First-principles data

r2SCAN+rVV10 gives monoclinic Cl<sub>3</sub>CsSn (P2<sub>1</sub>/c) an electron mass (at 14° from c) of 0.53 m_e, an electron mass (at 14° from the normal to the bc plane) of 0.64 m_e and an electron mass (along b) of 2.6 m_e.
HSE06 gives Ra3Sc2S6 (I4/mmm) a computed band gap of 1.99 eV.
r2SCAN+U+rVV10 shifted to the HSE06 gap predicts that CsKTi2Br8 (P-1) has a computed onset above band gap of 0.16 eV, an onset of direct absorption at 10 per μm of 4.35 eV, a direct absorption at 589 nm of 0.00 per μm and an efficiency of an ideal solar cell 0.5 μm thick by direct absorption of 4.5 %.
MACE-MPA-0 (machine-learned potential) predicts that Cd<sub>3</sub>Mg<sub>3</sub>Se<sub>5</sub>Te (P3m1) (-2.4% uniaxial strain parallel to [0001]) has a lowest optical phonon at the zone centre (negative if imaginary) of 23.46 cm⁻¹.
r2SCAN + spin-orbit coupling gives electrons in Zr3Ni2Pd2Sb4 (Pm) (remark: The undoped crystal's own electrons and holes change the coefficient by 10 μV/K or more up to 10²¹ per cm³ at 300 K, up to 10²¹ at 600 K and up to 10²¹ at 900 K, and the second set's often at heavier doping and lower temperature too. Those values hang on the overlap, and on giving electrons and holes the same relaxation time. HSE06 gives these bands no gap) a Seebeck coefficient at 300 K (doping 1e+18 per cm³) of -23 μV/K, a Seebeck coefficient at 300 K (doping 1e+19 per cm³) of -23 μV/K, a Seebeck coefficient at 300 K (doping 1e+20 per cm³) of -24 μV/K and a Seebeck coefficient at 300 K (doping 1e+21 per cm³) of -26 μV/K.
r2SCAN+DMFT at 600 K with a fixed double counting predicts that Li<sub>2</sub>Se<sub>8</sub>Ti<sub>5</sub> (Cm) (double counting: fixed, bands: r2scan, kelvin: 600) has a magnetic ions' share of the states at the poorer edge of the gap by DMFT, taken as 0 if there is no gap or a wide band sets it of 0.00 %.
r²SCAN predicts that CuO<sub>8</sub>PtRu<sub>2</sub> (Immm) (-1.5% biaxial strain parallel to (100)) has a lowest optical phonon at the zone centre (negative if imaginary) of 35.77 cm⁻¹.
r²SCAN gives BaRhIrCu (R3m) a shear modulus of 33.3 GPa, a Young's modulus of 88.6 GPa, a Poisson ratio of 0.33, a density of 9.08 g/cm³, a hydrostatic bulk modulus of 80.6 GPa and a universal anisotropy index of 9.1.
r²SCAN gives BiGe<sub>4</sub>Ni<sub>2</sub>Y<sub>4</sub> (C2/m) an electrons per atom (filled shells, Ge 4p) of 3.1, a band centre from the Fermi level (filled shells, Ge 4p) of -2.97 eV, an electrons per atom (filled shells, Bi 6s) of 1.7, a band centre from the Fermi level (filled shells, Bi 6s) of -11.28 eV, an electrons per atom (filled shells, Bi 6p) of 3.3 and a band centre from the Fermi level (filled shells, Bi 6p) of -3.30 eV.
r²SCAN gives C<sub>6</sub>FSr (P-6m2) a formation energy of -0.81 eV per atom.
r²SCAN predicts that CuSe<sub>2</sub>Ti<sub>6</sub> (P-62m) has a volume of 15.7 Å³ per atom.
r2SCAN+U predicts that MnO<sub>3</sub>Si (C2/c) has a mean electron effective mass of 0.47 electron masses.
r2SCAN+rVV10 predicts that ordered TlI<sub>0.4</sub>Cl<sub>0.6</sub> (C2/m) has an electron density of states mass of 0.48 m_e, an effective density of conduction states at 300 K of 8.3e+18 per cm³, a distance to the next conduction band of 1.02 eV, a hole mass of 0.69 m_e, a hole density of states mass of 0.99 m_e and an effective density of valence states at 300 K of 2.5e+19 per cm³.
r2SCAN+rVV10 gives CdC<sub>2</sub>O<sub>2</sub>N<sub>2</sub>H<sub>6</sub>I<sub>2</sub> (P-1) a highest phonon frequency of 3583 cm-1 and a highest longitudinal phonon frequency at gamma of 3583 cm-1.
r2SCAN+U gives perovskite-type CuO<sub>6</sub>Ta<sub>2</sub> (Pmmm) an energy above hull of 0.0 meV/atom, a density of 8.14 g/cm³ and a formation energy with spin-orbit coupling of -2.670 eV/atom.
PET-OMat-S (machine-learned potential) predicts that AsFeMn<sub>2</sub> (F-43m) has a volume of 11.7 Å³ per atom.
r²SCAN predicts that Hf<sub>3</sub>Rh<sub>2</sub>Sn<sub>3</sub> (P-62m) has a mean Bader basin volume (Hf) of 14.4 Å³, a mean Bader basin volume (Rh) of 21.2 Å³ and a mean Bader basin volume (Sn) of 24.2 Å³.
r²SCAN predicts that normal spinel Mg2SnO4 (Fd-3m) has an electrons per atom (filled shells, Sn 5s) of 0.7, a band centre from the valence band top (filled shells, Sn 5s) of -5.77 eV, an electrons per atom (filled shells, Sn 5p) of 1.0, a band centre from the valence band top (filled shells, Sn 5p) of -3.15 eV, an electrons per atom (filled shells, O 2p) of 5.3 and a band centre from the valence band top (filled shells, O 2p) of -1.74 eV.
Measurements on CsTaN2 (Fd-3m) find a band gap of 2.2 eV (powder, diffuse reflectance). HSE06 predicts that CsTaN2 (I-42d) has a computed least direct gap of 3.32 eV.
r²SCAN gives Ir<sub>3</sub>Ni<sub>3</sub>Zr<sub>2</sub> (Pmmm) a resistivity times mean free path along worst axis of 23.1 ×10⁻¹⁶ Ω m² and a spin polarisation of current of -12 %.
As measured, O3PbTi (P4mm) has a bulk modulus of 82.4 GPa (tetragonal perovskite, 298 K, Birch-Murnaghan fit with K0' fixed at 4, high-pressure X-ray diffraction). r²SCAN gives tetragonal O<sub>3</sub>PbTi a bulk modulus of 73 GPa.
r²SCAN gives Ca2CoMnSi2O10 (P-1) a formation energy of -2.60 eV per atom.
r²SCAN predicts that BiF<sub>5</sub>Ge (P1) has an electron density of states mass of 1.8 m_e, an effective density of conduction states at 300 K of 6.2e+19 per cm³, a distance to the next conduction band of 0.19 eV, a hole mass of 5.3 m_e, a hole density of states mass of 5.5 m_e and an effective density of valence states at 300 K of 3.2e+20 per cm³.
r2SCAN+rVV10 gives AgAlCd<sub>2</sub>Te<sub>4</sub>(100) (I-4) a surface energy of 0.56 J/m².
r²SCAN gives AuS<sub>3</sub>Ta (Pnma) a volume of 21.9 Å³ per atom.
LAK gives CrPb<sub>2</sub> (I4/mmm) (remark: not the ground state) a net magnetic moment of 1.29 μB per atom.
r²SCAN gives AuO<sub>6</sub>ScSr<sub>2</sub> (Fm-3m) (at a pressure of 3 GPa) (remark: doubtful) a mean electron effective mass of 0.51 electron masses.
HSE06 + spin-orbit coupling gives holes in the valence band of CaN<sub>2</sub>Zr (R-3m) a highest power factor over relaxation time (300 K) of 6.3 ×10¹⁰ W/(m K² s), a highest power factor over relaxation time (600 K) of 18 ×10¹⁰ W/(m K² s) and a highest power factor over relaxation time (900 K) of 42 ×10¹⁰ W/(m K² s).
r2SCAN+rVV10 shifted to the HSE06 gap gives C<sub>14</sub>H<sub>4</sub>O<sub>6</sub> (P2<sub>1</sub>/c) a refractive index at 589 nm (at 7° from c) of 2.07, a refractive index at 589 nm (nearly perpendicular to the bc plane) of 2.35 and a refractive index at 589 nm (along b) of 2.35.
r2SCAN+rVV10 gives a film of Mo(111) [Im-3m] on MnTiO<sub>3</sub>(0001) [R-3] (remark: this method failed a lab check: work of separation) a work of separation of 2.06 J/m².
r2SCAN+rVV10 predicts that the (101) surface of Cs2TlBr5 (Pnma) (ending in CsTlBr over Br) has a filled surface states above valence top of 0.70 eV, an empty surface states below conduction bottom of 0.48 eV and a tensile surface stress averaged over directions of 0.2 N/m.
r²SCAN gives Cu<sub>4</sub>NiZn<sub>4</sub> (I4/mmm) a volume of 12.2 Å³ per atom.